Computed values

formula, symmetry, theory, long-wavelength birefringence in the independent-particle approximation, index of refraction n(λ → ∞) at the independent-particle level, observed
La2(N2)(CN2), "R-3m, #166", "r2SCAN+rVV10 with independent particles and HSE06's gap, at long wavelengths", 0.093, 2.39, -
Ge2ICl3, "Pm, #6", "r2SCAN+rVV10 with independent particles and HSE06's gap, at long wavelengths", 0.284, 2.23, -
demicheleite-(Br) (bismuth sulfobromide), -, "r2SCAN+rVV10 with independent particles and r2SCAN+rVV10's gap, at long wavelengths", 0.274, 2.91, -
cadmium germanium phosphide chalcopyrite, -, "r2SCAN+rVV10 with independent particles and HSE06's gap, at long wavelengths", 0.005, 3.18, "size of the birefringence 0.0135 (at 2100 nm, optically positive, prism), refractive index 3.15 (chalcopyrite, at 10600 nm)"
RbMoAsO6, "Ima2, #46", "r2SCAN with independent particles and HSE06's gap, at long wavelengths", 0.068, 2.13, -
Na2SnI4, "Cmcm, #63", "r2SCAN+rVV10 with independent particles and HSE06's gap, at long wavelengths", 0.364, 2.30, -
Ca4SbCl5, "C2/m, #12", "r2SCAN+rVV10 with independent particles and HSE06's gap, at long wavelengths", 0.103, 1.99, -
In4Te3, Pnnm, "r2SCAN+rVV10 with independent particles and HSE06's gap, at long wavelengths", 0.401, 4.04, -
wurtzite indium phosphide, "P6_3mc, #186", "r2SCAN+rVV10 with independent particles and HSE06's gap, at long wavelengths", 0.032, 2.98, "InP (zincblende, F-43m): refractive index 3.45 (298 K)"
antimony oxybromide, "Pcca, #54", "r2SCAN with independent particles and HSE06's gap, at long wavelengths", 0.094, 2.23, -
Tc4O11F6, P-1, "r2SCAN+rVV10 with independent particles and HSE06's gap, at long wavelengths", 0.251, 2.17, -
BaTa2S4, Pmm2, "r2SCAN+rVV10 with independent particles and HSE06's gap, at long wavelengths", 0.448, 3.26, -